DFT results

Y2O2(CN2) (P6_3/mmc) was studied in GW (G0W0 from r2SCAN), where its computed min. direct gap equals 5.97 eV, its quasiparticle residue at the top of the valence band equals 0.79, its quasiparticle weight at the conduction band minimum equals 0.85, its computed electronic band gap Eg with SOC included equals 5.92 eV and its computed minimum direct band gap with spin-orbit coupling equals 5.95 eV.
Sm on Mg's site in Mg3Nb2O8 (Cmce) (site 8e at 0.25 0.13 0.25, in the growth that favours it most) was studied in r2SCAN with HSE06 band edges (remark: further charges may be stable), where its E_f(q = +1, EF = E_VBM) equals -1.77 eV and its E_f(q = 0, EF = E_VBM) equals 3.04 eV.
Within DFT-r2SCAN, silver nickel tin sulfide (AgNiSnS4) (Imma) is found to have a modulus of rigidity of 21.6 GPa, a Young's modulus of 59.4 GPa, a negative ratio of transverse to axial strain of 0.38, a density ρ of 4.96 g/cm³, a bulk modulus of elasticity of 78.8 GPa and a universal anisotropy index A^U of 3.4.
LiCoBr3 (Ama2) was studied in r2SCAN+U+rVV10, where its distance to the convex hull equals 51 meV per atom and its density ρ equals 3.69 g/cm³.
rubidium zinc iodide (RbZnI3) (Cmc2_1) was studied in r2SCAN+rVV10 shifted to the HSE06 gap, where its na(589 nm) equals 2.05, its nb(589 nm) equals 1.97 and its nc(589 nm) equals 1.98.
Within MACE-MPA-0+D3(BJ) (machine-learned potential), Ge2InGaBi2Se2 (P3m1) (1 + 1 superlattice) is found to have an elastic stiffness constant C44 of 13.69 GPa and a VRH Poisson's ratio of 0.358.
The (112) surface of SrAu2ZnSn (I-4m2) (ending in Au over SrZnSn) was studied in DFT-r2SCAN, where its mean tensile surface stress (τ11 + τ22)/2 equals 1.1 N/m.
A C_B center in B2CS (I-42d) was studied in r2SCAN with HSE06 band edges (remark: further charges may be stable), where its trap level Et − Ev (+/-) equals 1.69 eV and its trap depth Ec − Et (+/-) equals 0.54 eV.
ZrMn2Pd8 (C2/m) was studied in DFT-r2SCAN, where its max. atomic-sphere spin moment ms equals 4.14 μB.
Within DFT-r2SCAN, barium rhodium niobium oxide (Ba2RhNbO6) (Fm-3m) (remark: without LO-TO splitting) is found to have a highest optical phonon frequency at Γ of 774 cm-1.
3R-NbS2 (R3m) (at 4 GPa) was studied in rev-vdW-DF2, where its cell volume per atom equals 17.9 Å3/atom.
intermetallic TaMo6 (C2/m) was studied in DFT-r2SCAN, where its ε′(633 nm) equals -0.23 and its imaginary dielectric function ε2(633 nm) equals 29.
Within r2SCAN+U, TiGeMoO6 (P-31c) (at 600 K) is found to have a κ_lat (a axis) of 4.5 W/(m K), a κL,b of 4.5 W/(m K) and a lattice part of the thermal conductivity along c of 4.8 W/(m K).
Within PET-OMAD-S (machine-learned potential), intermetallic YAu4Hg2 (I4/mmm) is found to have a cell volume per atom of 19.7 Å3/atom.
Within DFT-r2SCAN, the Ni 2p core level of NiSi2 (Fm-3m) (reference: NiAl, in space group 221) is found to have a XPS binding energy referenced to EF of 854.41 eV, a ΔBE of 1.61 eV, an initial-state core-level shift of 1.60 eV and a relaxation contribution to the binding energy shift of 0.01 eV.
intermetallic Ti2CrNi9 (P4/mmm) was studied in DFT-r2SCAN, where its site-resolved magnetic moment (Cr) equals 2.64 μB.
Within DFT-HSE06, InB2NSb2 (P3m1) is found to have an enthalpy of formation of 0.19 eV atom⁻¹.
ZrCo2GaAl4 (I4/mmm) was studied in DFT-r2SCAN (remark: the magnetic order is undecided), where its site magnetic moment (max.) equals 0.26 μB, its μ_0M_s equals 0.05 T, its magnitude of the spin polarisation of the Fermi-level density of states equals 19 % and its energy by which FM order is favored over the best competing order equals 4 meV per magnetic atom.
A W_Y center (site 2 of 2) in hexagonal YInO3 (P6_3cm) (1-in-6 replacement) was studied in DSH, where its computed largest gap near EF equals 2.822 eV and its computed energy gap between occupied and unoccupied states equals 0.000 eV. In experiments on undoped YInO3 (P63cm), the band gap is 3.8 eV (powder, diffuse reflectance edge).
A N_Se center in ordered AgInSe0.5S1.5 (C2) was studied in r2SCAN+rVV10 with HSE06 band edges, where its trap level Et − Ev (0/-) equals 0.62 eV and its trap depth Ec − Et (0/-) equals 0.73 eV.
calcium bismuth antimonide (Ca2BiSb) (R3m) was studied in r2SCAN+rVV10, where its mean net atomic charge of Ca from Bader analysis equals 1.39 e, its mean net atomic charge of Bi from Bader analysis equals -1.26 e and its mean net atomic charge of Sb from Bader analysis equals -1.51 e.
BaAu2BP (I4mm) was studied in DFT-PBEsol, where its lowest Γ-point phonon frequency excluding acoustic modes (imaginary reported as negative) equals 34.95 cm-1.
Within DFT-r2SCAN, CuB2S4O16(110) (P-1) (outermost layer O, subsurface O, SO (out of SO2), O (out of SO2), O, B, S and 2 O) is found to have a surface energy per unit area of 0.37 J/m2.
intermetallic LuNiAl2 (Cmcm) was studied in DFT-r2SCAN, where its cell volume per atom equals 16.7 Å3/atom.
In4Sn3O12(001) [P-1] covered by Ti2AlC(0001) [P6_3/mmc] was studied in r2SCAN+rVV10 (remark: this method failed a lab check: work of separation), where its ideal work of separation equals 4.91 J/m2.
Ba2LuNbO6 (Fm-3m) was studied in DFT-HSE06, where its computed min. direct gap equals 4.53 eV.
Rb5ErHfMo6O24 (R-3c) was studied in r2SCAN shifted to the HSE06 gap, where its n(0) equals 1.85, its ε∞ equals 3.43, its refractive index at 589 nm equals 1.89, its birefringence in the long-wavelength limit equals 0.035, its birefringence (λ = 589 nm) equals 0.038 and its V-number equals 32.
Ga2Se2S (Imm2) (for T = 300 K) was studied in r2SCAN+rVV10, where its frequency ω at which the normalized cumulative κL of 100 nm grains reaches 50% equals 63 cm-1 and its frequency ω at which the normalized cumulative κL of 100 nm grains reaches 90% equals 112 cm-1.
In4AlN4Sb (R3m) was studied in PET-OMat-S (machine-learned potential), where its lowest Γ-point phonon frequency excluding acoustic modes (imaginary reported as negative) equals 37.16 cm-1.
A Sb_Te center in InSiTe3 (P-31m) (growth conditions most conducive to defect formation) was studied in r2SCAN+rVV10 with HSE06 band edges, where its ΔHf (EF = E_VBM + Eg/2) equals 0.88 eV.
Within DFT-PBEsol, intermetallic RhSn2 (Fddd) is found to have an enthalpy of formation of -0.41 eV atom⁻¹.
intermetallic CrZn6 (Fm-3m) was studied in DFT-r2SCAN, where its interband ε2 at 3 eV equals 17 and its interband ε2 at 5 eV equals 7.2.